We ran DFT-PBEsol on InSb (+2% strain along [110], no Poisson relaxation) and found that its energy relative to the unstrained cell is 3.060 meV/atom and its uniaxial stress, positive in tension is 1.413 GPa.
We ran r2SCAN+rVV10 on LiUSn2S5 in Cmc2_1, no. 36 and found that its hole mass (along a) is 0.40 m_e, its hole mass (along b) is 0.89 m_e and its hole mass (along c) is 1.4 m_e.
We ran r2SCAN+U on CaZrV2O7 in C2 and found that its volume is 14 Å³/atom.
We ran DFT-HSE06 on Ba2CaBiO6 in Fm-3m, no. 225 and found that its sizes of the largest moments within atomic spheres (O) is 0.18 μB.
We ran DFT-r2SCAN on CrRu5Si4 in P4/mmm (remark: not the ground state) and found that its elastic Debye temperature is 523.0 K.
We ran DFT-PBEsol on Ga2Si2O7 in C2/m, no. 12 (same cell size and shape as Al2Si2O7) and found that its lowest optical phonon at the zone centre (negative if imaginary) is -114.2 cm⁻¹, its mean electronic relative permittivity is 3.413 and its long-wavelength refractive index (mean over directions) is 1.847.
When Y2Mg15Zn2 in R-3m, no. 166 is calculated with DFT-r2SCAN, the states at the Fermi level per eV per atom of its element (Y 4d) is 1.22 and the states at the Fermi level per eV per atom of its element (Zn 3d) is 0.003.
We ran r2SCAN with HSE06 band edges on the O_i defect in Bi2(SeO3)3 in P2_1/c, no. 14 (growth conditions giving the lowest defect formation energy) (remark: further charges may be stable) and found that its formation energy with Fermi level in mid gap is 1.28 eV.
When SrMg2N2 in P-3m1, no. 164 is calculated with M06, the calculated band gap is 3.6 eV.
When Al4PAs3 in P-4m2, no. 115 is calculated with DFT-PBEsol, the volume is 22 Å³/atom.
We ran DFT (LDA) on CaGe2S3 in I4/mmm, no. 139 (same cell size and shape as CaSn2S3) and found that its electron effective mass is 0.18 m_e.
When RbKFeCl4 in P2_1, no. 4 is calculated with r2SCAN+U+rVV10, the electron density of states mass is 25 m_e, the effective density of conduction states at 300 K is 3.2e+21 per cm³, the distance to the next conduction band of its spin is 0.28 eV, the hole mass is 21 m_e, the hole density of states mass is 11 m_e and the effective density of valence states at 300 K is 9.4e+20 per cm³.
We ran DFT-r2SCAN on Gd2WO6 in P2_12_12_1, no. 19 (remark: the magnetic order is undecided) and found that its largest atomic moment is 6.87 μB, its magnetisation is 0.00 T and its lead of parallel spins over the best other order is -1 meV per magnetic atom.
When YbAuBi in P6_3mc, no. 186 is calculated with r2SCAN + spin-orbit coupling (remark: The undoped crystal's own electrons and holes change the coefficient by 10 μV/K or more up to 10²¹ per cm³ at 300 K, up to 10²¹ at 600 K and up to 10²¹ at 900 K, and the second set's often at heavier doping and lower temperature too. Those values, of which some even have their sign reversed, hang on the overlap, and on giving electrons and holes the same relaxation time. r2SCAN can close a real gap), the undoped Seebeck coefficient (a, 300 K) is -91 μV/K, the undoped Seebeck coefficient (a, 600 K) is -106 μV/K, the undoped Seebeck coefficient (a, 900 K) is -93 μV/K, the undoped Seebeck coefficient (c, 300 K) is -72 μV/K, the undoped Seebeck coefficient (c, 600 K) is -104 μV/K and the undoped Seebeck coefficient (c, 900 K) is -108 μV/K.
Experimentally, Cd0.25Zn0.75S (alloy, P63mc) has a band gap of 3.2 eV (film, optical absorption). We ran DFT-HSE06 on CdZn3S4 in I-42m, no. 121 and found that its calculated band gap is 3.0 eV.
We ran r2SCAN+rVV10 shifted to the HSE06 gap on C14H12Cl2N2O in P-1 and found that its refractive index at 589 nm (at 12° from a) is 1.65, its refractive index at 589 nm (at 41° from b) is 2.07 and its refractive index at 589 nm (at 13° from c) is 2.18.